With DFT-r2SCAN, we obtain for V_Mn⁰ (site 1 of 2) in Mn4GeS8 in R-3m (26-atom cell, from the pure elements) a defect formation energy of 1.60 eV.
With r2SCAN+rVV10, we obtain for Na3Bi2ScSe6 in C2/m an energy above hull of 9 meV/atom, a cohesive energy of 3.59 eV/atom, a density of 5.53 g/cm³ and a formation energy with spin-orbit coupling of -1.127 eV/atom.
Calculations on AgNiCoO4 in Pna21 with HSEsol yield a calculated least direct gap of 2.35 eV, a density of 6.01 g/cm³ and an energy above competing phases of 90 meV/atom.
Calculations on In6AsP5 in P31m with DFT-HSE06 yield a calculated smallest direct gap of 1.278 eV.
With r2SCAN+rVV10, we obtain for a-Hf-La-O (cation ratio Hf:La = 91:9) (remark: a learned potential made the glass; this method failed its lab check; its conductivities tend to be low) a Allen-Feldman thermal conductivity at 300 K of 0.835 W/(m K) and a thermal diffusivity at 300 K of 0.333 mm²/s.
Calculations on Sc9ZrAl2 in P4/mmm with DFT-r2SCAN (remark: metallic, and in good metals electrons carry most of the heat) yield a bulk over shear modulus of 1.80, a longitudinal sound speed of 5.75 km/s, a transverse sound speed of 3.25 km/s, a mean sound speed of 3.61 km/s, a Debye temperature of 380 K and a minimum lattice thermal conductivity of 0.85 W/(m K).
Calculations on Au3Cu in I4/mmm (+2.4% biaxial strain in the (100) plane) with optB88-vdW yield a volume of 16.7 Å³/atom. Measurements on unstrained Au3Cu (Pm-3m) find a volume of 17.07 Å³/atom (diffraction).
With DFT-r2SCAN, we obtain for Nb12PtAl3 in Pmmm a resistivity times mean free path along worst axis of 18.3 ×10⁻¹⁶ Ω m².
Calculations on Sn2Cd3S3Se2 in R3m with DFT-PBEsol yield an energy of formation of -0.40 eV/atom.
With r2SCAN+rVV10 with HSE06 band edges, we obtain for Se_Cl in C11H16Cl3N5Pd in P-1 (site 2i at 0.05 0.89 0.79) a zero phonon line (hole capture at charge -1) of 2.21 eV, a relaxation energy (hole capture at charge -1) of 0.23 eV, a mean phonon energy (hole capture at charge -1) of 102 meV, a classical barrier to nonradiative capture (hole capture at charge -1) of 4.24 eV, an emission peak if radiative (hole capture at charge -1) of 1.98 eV and an emission width at 300 K (hole capture at charge -1) of 0.37 eV.
Calculations on Ba2AlTaO6 in R-3m (at 600 K) with DFT-r2SCAN yield a lattice thermal conductivity within one 100 nm grain (a) of 2.2 W/(m K), a lattice thermal conductivity within one 100 nm grain (b) of 2.2 W/(m K) and a lattice thermal conductivity within one 100 nm grain (c) of 2.5 W/(m K).
With DFT-HSE06, we obtain for CoNi4Al5 in P3m1 a net moment of 0.27 μB/atom.